## Cd2STe in P-4m2
r2SCAN meta-GGA results
refractive indices for light polarised (across c): 2.587
refractive indices for light polarised (along c): 2.573

## Cu2Mn2Pd2Pt in C2/m
r2SCAN meta-GGA results
largest spin moment within a sphere: 4.05 μB

## Pt9SbZn2 in P4/mmm
r2SCAN meta-GGA results
mean interband ε2 from 800 to 2500 nm: 34

## Ag2MgSiTe4 in I-42m
SG4 results
lowest optical phonon at the zone centre (negative if imaginary): 25.26 cm⁻¹

## Y4Ni3Ag in Pmm2
r2SCAN meta-GGA results
permittivity at 633 nm (ε1): -2.7
permittivity at 633 nm (ε2): 18

## CmCd3P3 in P63/mmc
r2SCAN shifted to the HSE06 gap results
refractive index at long wavelengths: 3.38
electronic permittivity: 11.4
refractive index at 589 nm: 4.36
birefringence at long wavelengths: 0.193
birefringence at 589 nm: 0.380
onset of direct absorption at 1 per μm: 1.61 eV

## N2SiSr in P21/c
GW (G₀W₀@r2SCAN) results
calculated least direct gap: 4.75 eV
quasiparticle weight at valence top: 0.78
quasiparticle weight at conduction bottom: 0.83
calculated band gap with spin-orbit coupling: 4.60 eV
calculated least direct gap with spin-orbit coupling: 4.75 eV
expt.: optical gap 4.2 eV (roughly, at an unstated temperature)

## TlCuF5 in C2/c
r2SCAN+U results
calculated least direct gap: 2.32 eV
calculated band gap with spin-orbit coupling: 2.33 eV

## Ba4PtTi2O10 in Cmce, Ti vacancy, in the growth that favours it most
r2SCAN with HSE06 band edges results
formation energy with Fermi level at valence band top (charge -4): 9.20 eV

## LaOF (001) (P4/nmm)/HgCdTe2 (001) (P-4m2) [zincblende (100)] junction
r2SCAN+rVV10 with HSE06 band edges results
valence offset (film less substrate): -1.95 eV
conduction offset (film less substrate): 4.01 eV

## Mg2P2Zn in P3m1, negative charge carriers (e⁻)
HSE06 + spin-orbit coupling results
highest power factor over relaxation time (with a coefficient of at least 100 microvolt per K, 300 K): 14 ×10¹⁰ W/(m K² s)
highest power factor over relaxation time (with a coefficient of at least 100 microvolt per K, 600 K): 50 ×10¹⁰ W/(m K² s)

## Br6Co2Cu in C2/c
r2SCAN+U+rVV10 results
electrons per atom (filled shells, Cu 3d): 9.4
band centre from the valence band top (filled shells, Cu 3d): -2.02 eV
electrons per atom (filled shells, Co 3d): 7.3
band centre from the valence band top (filled shells, Co 3d): -3.44 eV
electrons per atom (filled shells, Br 4p): 5.5
band centre from the valence band top (filled shells, Br 4p): -1.96 eV

## BiKSSe in R3m
PET-MAD-S 1.6 (machine-learned potential) results
lowest optical phonon at the zone centre (negative if imaginary): 58.98 cm⁻¹

## Au3Ca3In(101) surface in Pnma, Ca-terminated, with Ca and Ca beneath
r2SCAN meta-GGA results
work function: 2.77 eV

## LaNaO4V in P4/nmm
r2SCAN meta-GGA results
shear modulus: 54 GPa
Young's modulus: 142 GPa

## Se8SnTi2Zr, ultrathin sheet
HSEsol results
calculated widest gap near the Fermi level: 0.497 eV
calculated gap between filled and empty levels: 0.497 eV